Calculated properties

* Ca2ZnO2I2 in C2/m: DFT-HSE06 calculated energy band gap 4.11 eV
* GeTe4Zr in Cmc2_1: DFT-HSE06 calculated energy band gap 0.87 eV; vs experimental value: band gap = 0.5 eV (photoresponse onset)
* ZnMg3SeTe3 in Pmm2: DFT-HSE06 calculated energy band gap 2.48 eV
* BNZr3 in Cmcm: DFT-r2SCAN calculated energy band gap 0.00 eV